* Al2PuCmO6 [Cm, monoclinic]: r2SCAN shifted to the HSE06 gap n_∞ 2.05, high-frequency dielectric constant ε_∞ 4.18, real refractive index (589 nm) 2.09, optical anisotropy Δn in the long-wavelength limit 0.042, 589 nm birefringence 0.053, Abbe's number 25
* β1-NiZn [P4/mmm]: r2SCAN mean atomic volume 11.6 Å³/atom [experimental value: volume 12.19 Å³/atom (diffraction)]
* Al4PdSr2Si3 [P-4m2, tetragonal]: r2SCAN volume-specific absorption cross-section σ_abs/V of a small sphere in H₂O (400–700 nm) 14 μm²/μm³, volume-specific absorption cross-section σ_abs/V of a small sphere in H₂O (700–1350 nm) 4.8 μm²/μm³
* amorphous As-Se (42 at.% Se, balance As): r2SCAN+D3 (remark: a learned potential made the glass) E_form 0.026 eV per atom
* SrZrP2O8 [P-1, triclinic], point defect Nb_{Zr}: DD-RSH-CAM (0/+) charge transition level above the VBM 4.22 eV, (0/+) charge transition level below the CBM 4.20 eV, (−/0) charge transition level above the VBM 5.80 eV, (−/0) charge transition level below the CBM 2.62 eV
* Bi2MgBa2 [Cmc21, orthorhombic]: r2SCAN and r2SCAN+rVV10 (remark: signs depend on the cell's orientation) EO coefficient r23 1.61 pm/V, EO coefficient r33 -1.50 pm/V, EO coefficient r42 1.03 pm/V, EO coefficient r13 1.03 pm/V, EO coefficient r51 0.53 pm/V
* LaI2Cl [Cmcm, orthorhombic]: r2SCAN+rVV10 in-plane m_e* 2.9 m0, n-type DOS effective mass 2.5 m0, 300 K effective density of conduction-band states N_C 1e+20 cm^-3, energy offset of the second conduction band from the first 0.00 eV, hole effective mass 1.8 m0, hole mass m_h along the layers 1.4 m0
* CuMgV2O7 [P2/c]: HSE06 magnitude of the largest Cu magnetic moment within atomic spheres 0.75 μ_B
* Pb3Hg2Mg2GeAs8 [C2, monoclinic]: r2SCAN crystal density 6.354 g/cc, average nearest-neighbor distance ⟨d_NN⟩ 2.583 Å, a-axis length 8.693 Å, unit cell dimension b 12.07 Å, c-axis length 8.688 Å, β angle of the conventional unit cell 90.02 deg
* HgRbBr3 [P4/mmm, tetragonal]: r2SCAN+rVV10 mean atomic volume 31.8 Å³/atom
* Cs2RbPaS4 [P2/m]: r2SCAN+rVV10 E_hull 0.0 meV/atom, atomisation energy per atom 4.38 eV per atom, crystal density 4.44 g/cc, formation energy per atom including spin-orbit coupling -1.694 eV per atom
* Ti2Te3 [C2/m, monoclinic], (100) surface plane, t_film = 6.0 Å: PBEsol DOS near E_F (about ±0.2 eV) 0.997 states/eV per atom
* 1T-tin disulfide: HSE06+D3 calculated E_g 2.19 eV [experimental value: band gap 2.2 eV (2H, indirect)]
* BaAsF7 [P-1, triclinic]: r2SCAN shifted to the HSE06 gap photon energy hν at the 1 per micron onset of direct absorption 6.86 eV, calculated blueshift of the absorption onset from the bandgap 0.47 eV, photon energy hν at the 10 per micron onset of direct absorption 8.92 eV, α_dir(589 nm) 0.00 per μm, maximum theoretical PV efficiency for a 0.5-micrometer-thick absorber (direct absorption only) 0.0 %
* Ra4TeSeF4 [Cmmm]: optB88-vdW (remark: doubtful: it includes the strain energy of another functional's geometry) mixing enthalpy with respect to I4/mmm Ra2TeF2 and I4/mmm Ra2SeF2 8.895 meV/atom
* Sc2TeSe2 [Immm]: a model fitted to full electron-phonon transport (PBEsol, on bands fitted to HSE06's, with spin-orbit coupling) p-type PF_max (averaged over directions, model fitted to full electron-phonon matrix elements) 5.1 μW/(cm K²)